Task: estimate the HSE06 result for C7H7NO2 (P21).
Answer: theoretical smallest direct band-gap energy Eg,dir 4.87 eV and theoretical SOC-corrected band gap 4.83 eV

Q: What does HSE06 give for LiUN2 (I41/amd)?
A: The theoretical smallest direct band-gap energy Eg,dir is 2.56 eV.

Q: What does HSE06 give for La7Ta3W4O30 (P-1)?
A: The theoretical smallest direct band-gap energy Eg,dir is 5.03 eV, the mass density is 7.82 g/cm^3 and the signed distance to the hull of all other phases (positive above) is 1 meV per atom.

Q: What does HSE06 give for C14H13Cl2NO4 (P-1)?
A: The theoretical smallest direct band-gap energy Eg,dir is 5.15 eV and the theoretical SOC-corrected band gap is 5.15 eV.

Q: What does r2SCAN give for SrCaB2O5 (Pbca)?
A: The theoretical smallest direct band-gap energy Eg,dir is 5.45 eV.

Task: estimate the HSE06 result for C24H37AuCl4O10 (P-1).
Answer: theoretical smallest direct band-gap energy Eg,dir 1.28 eV, theoretical SOC-corrected band gap 1.24 eV and theoretical minimum direct band gap with spin-orbit coupling 1.34 eV

Q: What does HSE06 give for RbKCrO4 (P21/m)?
A: The theoretical smallest direct band-gap energy Eg,dir is 4.62 eV and the theoretical SOC-corrected band gap is 4.60 eV.

Task: estimate the HSE06 result for BaSiB2Se6 (P1).
Answer: theoretical smallest direct band-gap energy Eg,dir 3.26 eV and theoretical SOC-corrected band gap 3.05 eV

Task: estimate the HSE06 result for KAgBe2F6 (C2/c).
Answer: theoretical smallest direct band-gap energy Eg,dir 5.31 eV and theoretical SOC-corrected band gap 5.05 eV

Q: What does r2SCAN+U give for Ba2SrY2Cu2PtO10 (C2/m)?
A: The theoretical smallest direct band-gap energy Eg,dir is 2.00 eV and the theoretical SOC-corrected band gap is 1.81 eV.

Task: estimate the HSE06 result for LiFeMoO4Cl (P21/m).
Answer: theoretical smallest direct band-gap energy Eg,dir 2.94 eV, mass density 3.47 g/cm^3 and signed distance to the hull of all other phases (positive above) -15 meV per atom

Q: What does HSE06 give for Ba2UNpO6 (P-1)?
A: The theoretical smallest direct band-gap energy Eg,dir is 2.00 eV.

Task: estimate the HSE06 result for ClF3 (Pnma).
Answer: theoretical smallest direct band-gap energy Eg,dir 4.90 eV and theoretical SOC-corrected band gap 4.87 eV

Task: estimate the HSE06 result for TlCoVCl6 (C2).
Answer: theoretical smallest direct band-gap energy Eg,dir 2.78 eV and theoretical SOC-corrected band gap 2.73 eV

Task: estimate the HSE06 result for RbSbO3 (P-31c).
Answer: theoretical smallest direct band-gap energy Eg,dir 4.57 eV

Q: What does G0W0 from PBE give for zinc-blende BP (F-43m) (on the r2SCAN structure)?
A: The theoretical smallest direct band-gap energy Eg,dir is 4.39 eV.
As measured, BP (F-43m) has a smallest direct gap of 4.25 eV (film, photo- and electroreflectance).

Q: What does HSE06 give for SmTbGeCl2 (P3m1) (remark: 4f levels left out)?
A: The theoretical smallest direct band-gap energy Eg,dir is 0.83 eV.

Task: estimate the HSE06 result for CuIn5S8 (P-42m).
Answer: theoretical smallest direct band-gap energy Eg,dir 1.54 eV
Experimentally, CuIn5S8 (alloy, Fd-3m) has a smallest direct gap of 1.62 eV (300 K, photoresponse edge of a surface barrier).

Task: estimate the HSE06 result for Sr3LaP3 (P213).
Answer: theoretical smallest direct band-gap energy Eg,dir 1.83 eV and theoretical SOC-corrected band gap 1.81 eV

Task: estimate the HSE06 result for NaCu2AmF8 (I422).
Answer: theoretical smallest direct band-gap energy Eg,dir 3.27 eV

Task: estimate the HSE06 result for CaRhTeO6 (P-31c).
Answer: theoretical smallest direct band-gap energy Eg,dir 1.85 eV

Q: What does vdW-DF-cx give for CsNO3 (P31)?
A: The theoretical smallest direct band-gap energy Eg,dir is 3.42 eV.

Q: What does HSE06 give for half-Heusler VRuSb?
A: The theoretical smallest direct band-gap energy Eg,dir is 1.75 eV, the theoretical SOC-corrected band gap is 1.05 eV and the theoretical minimum direct band gap with spin-orbit coupling is 1.62 eV.

Q: What does HSE06 give for CuAlTeSe (Cc)?
A: The theoretical smallest direct band-gap energy Eg,dir is 2.22 eV and the theoretical SOC-corrected band gap is 2.10 eV.